composition	unit cell volume (lab-measured) [Å³]
Ba2CoWO6 (Fm-3m, Z = 4, diffraction)	532